Calculated properties

When Ca2RhSi3 (Fmmm, no. 69) is calculated with DFT-r2SCAN, the color coordinate L* is 72, the CIELAB a* is 2, the b* value is 7 and the chroma C* is 8.

When Ir2MnTi (Fm-3m, no. 225) is calculated with DFT-r2SCAN, the unscreened free-carrier plasma energy ħω_p is 2.59 eV, the position of the lowest plasmon resonance is 20.80 eV, the solar absorptance of an opaque sample is 43 %, the visible transmittance T_vis at a film thickness of 10 nm is 12 % and the mean imaginary dielectric constant ε₂ due to interband transitions at wavelengths of 800 to 2500 nm is 38.

We ran GFN1-xTB (tight binding) on PbSe2 (Pa-3, no. 205) (biaxially strained by +2.4% in the (111) plane) and found that its frequency of the lowest Γ-point optical mode (negative values denote imaginary frequencies) is 34.01 cm-1.

When BaAuGe (P213) is calculated with DFT-r2SCAN, the ε″ (interband, 0.5 eV) is 51, the ε″ (interband, 0.75 eV) is 47, the ε″ (interband, 1 eV) is 11, the ε″ (interband, 1.25 eV) is 13, the ε″ (interband, 1.5 eV) is 18 and the ε″ (interband, 2 eV) is 14.

We ran r2SCAN+rVV10 on a film of Sr2Nb2O7(010) on Mg2Ge(110) and found that its ideal work of separation is 0.602 J m-2, its minimum distance across the interface d_min is 1.99 angstrom and its interface dipole barrier is -1.57 eV.

When In3PuBr6 (P21/c) is calculated with r2SCAN+U, the E_hull is 12 meV/atom and the density ρ is 4.84 g/cm^3.

When a disordered solid solution of Ti1.5Ta1.5Ge (I-4, no. 82) is calculated with DFT-r2SCAN, the mixing enthalpy is -17.4 meV/atom, the ΔH_mix/[x(1 − x)] is -0.093 eV per shared site, the net spin moment ms is 0.00 μB per atom, the density ρ is 10.19 g/cm^3 and the relative excess volume V^E/V_Vegard is -0.4 %.

We ran DFT-r2SCAN on BaBiO4Sr (I4mm, no. 107) and found that its spectral position of the reflectivity minimum is 670 nm and its reflectivity at the dip wavelength is 5 %.

We ran DFT-r2SCAN on Ba3ZrRu2O9 (P63/mmc) and found that its average atomic basin volume of barium from Bader analysis is 21.9 Å3, its average atomic basin volume of zirconium from Bader analysis is 9.9 Å3, its average atomic basin volume of ruthenium from Bader analysis is 10.3 Å3 and its average atomic basin volume of oxygen from Bader analysis is 12.5 Å3.

When perovskite CoF3K (Pm-3m, no. 221) is calculated with r2SCAN+U, the maximum spin moment within an atomic sphere is 2.63 Bohr magnetons. As measured, it has an ordered moment of 3.33 μB (powder, for Co, neutron diffraction).

When CoF6Ir (R-3, no. 148) is calculated with r2SCAN+U (remark: without LO-TO splitting), the ω_max(Γ) is 619 cm-1.

When interstitial O (O(i)) in O3SrTi (R-3c, no. 167) (at the allowed chemical potentials that minimize its formation energy) is calculated with r2SCAN with HSE06 band edges (remark: further charges may be stable; By its imaginary polar vibration the perfect crystal would distort at 0 K, and these numbers are for the undistorted form), the formation energy at the VBM for charge state 0 is 2.81 eV, the formation energy at the VBM for charge state -1 is 5.30 eV and the formation energy at the VBM for charge state -2 is 7.10 eV.